DFT results

[the RPA on the volume (on r²SCAN's orbitals)] Al5O6(BO3) in Cmc21: volume by the RPA = 11.05 Å³ per atom; vs lab value: volume = 10.91 Å³/atom (diffraction)
[the RPA on the volume (on r²SCAN's orbitals)] Li3AlF6 in Pna21: volume by the RPA = 9.38 Å³ per atom